Calculated properties

[r²SCAN] TiTa2Si (Cmcm): average QTAIM atomic volume of Ti = 11.4 Å3, average QTAIM atomic volume of Ta = 18.6 Å3, average QTAIM atomic volume of Si = 18.7 Å3
[r2SCAN+rVV10 shifted to the HSE06 gap] Cs3Pm3PuS8 (R-3m) (remark: 4f levels left out): calculated E_onset − Eg = 0.24 eV, direct optical absorption onset E_onset at 10 μm⁻¹ = 4.03 eV, α_dir(589 nm) = 0.00 per μm, ideal PCE at 0.5 μm absorber thickness (direct transitions only) = 13.2 %
[r2SCAN+rVV10] BaIrAuSb2 (P4/nmm): DOS(EF) (with SOC) = 0.36 per eV per atom
[HSE] Rb4KCuSb2 (R-3m): calculated smallest direct gap = 1.48 eV, calculated energy gap including spin-orbit interaction = 1.28 eV, calculated minimum direct band gap with spin-orbit coupling = 1.32 eV
[GGA-PBEsol] LaNaSeSO8 (P3m1), in the unit cell of LaAgSeSO8: electron band mass = 0.81 m_e
[GGA-PBEsol] SbTeO (I4/mmm): DOS within ~0.2 eV of EF = 0.201 states/eV per atom
[r2SCAN with HSE06 band edges] Zn3BeO4 (Pmn21), H at an interstitial site, under the most favorable growth conditions for the defect: ΔHf (EF = E_VBM + Eg/2) = 0.89 eV
[r²SCAN] Al2Se3 (Cc): effective electron mass along c* = 0.21 m_e, electron effective mass along [010] = 0.29 m_e, electron effective mass along the a axis = 0.29 m_e
[r2SCAN+rVV10] Sc2NiRuGa2 (Pmma), (1,1) superlattice: calculated band gap Eg = 0.00 eV
[r²SCAN] HfNF (P21/c): first-neighbor distance r(Hf–N) = 2.09 angstrom, first-neighbor distance r(Hf–F) = 2.17 angstrom
[r2SCAN+rVV10] Rb2RuBr4F2 (C2/m): electron DOS effective mass = 25 m_e, CB effective density of states at 300 K = 3.2e+21 per cm³, energy separation to the next conduction band of the same spin = 0.00 eV, effective hole mass = 2.8 m_e, hole density-of-states effective mass = 4.1 m_e, effective density of states for holes at T = 300 K = 2.1e+20 per cm³
[HSE06+D3] NaCl-type SrPo: magnetic moment per atom = 0.00 Bohr magnetons per atom
[GGA-PBEsol] AgAlSnTe4 (I-4): mean atomic volume = 32.1 A^3/atom
[HSE] Mg2CoNpO6 (R3): calculated smallest direct gap = 3.29 eV
[r²SCAN] Ba2AuScO4 (P4/mmm): calculated band gap Eg = 2.23 eV
[r2SCAN+U] ScV(PO4)2 (C2/m), at 300 kelvin: intragrain lattice thermal conductivity along a for a grain size of 100 nm = 6.2 W m⁻¹ K⁻¹, grain-interior phonon thermal conductivity parallel to b at 100 nm grain size = 10 W m⁻¹ K⁻¹, phonon thermal conductivity in the c direction inside one 100 nm grain = 7.5 W m⁻¹ K⁻¹
[GGA-PBEsol] CdSc2O4 (P-42m): mean atomic volume = 16.4 A^3/atom
[r²SCAN] Li2Cu3(SeO3)2(SeO4)2 (C2/c), at 300 kelvin: κ_lat = 1.9 W m⁻¹ K⁻¹, lattice thermal conductivity κ_pure of isotopically pure material = 1.9 W m⁻¹ K⁻¹, lattice thermal conductivity of a polycrystal with 100 nm grains = 1.5 W m⁻¹ K⁻¹, lattice contribution to the thermal diffusivity = 0.80 mm²/s, constant-volume heat capacity = 2.41 MJ/(m³ K), mode-heat-capacity-weighted average anharmonic linewidth as a percentage of frequency = 2.4
[r²SCAN] FePt4 (R-3m): DOS(EF) (with SOC) = 0.96 per eV per atom, cohesive energy Ec including the spin-orbit interaction = 5.17 eV per atom
[r2SCAN+rVV10] AlTeSe4 (P2/m): first-neighbor distance r(Al–Se) = 2.57 angstrom, first-neighbor distance r(Te–Se) = 2.71 angstrom
[r²SCAN] ZrTiSnC (P-3m1): first-neighbor distance r(Ti–C) = 2.17 angstrom, first-neighbor distance r(Zr–C) = 2.28 angstrom, first-neighbor distance r(Ti–Sn) = 2.97 angstrom
[r2SCAN+U+rVV10] Rb3Mo2Cl9 (P63/mmc): mean atomic volume = 27.2 A^3/atom [measured: volume = 27.00 Å³/atom (diffraction)]
[r2SCAN+rVV10] Ca4Bi9CdSbO30 (P312): ΔHf = -1.49 eV per atom
[r²SCAN] Sm2US5 (Pnma), at 300 kelvin: median mean free path of heat carriers = 41 nm, median group velocity of heat-carrying phonons = 2.3 km s⁻¹, median relaxation time of heat-carrying phonons = 15 ps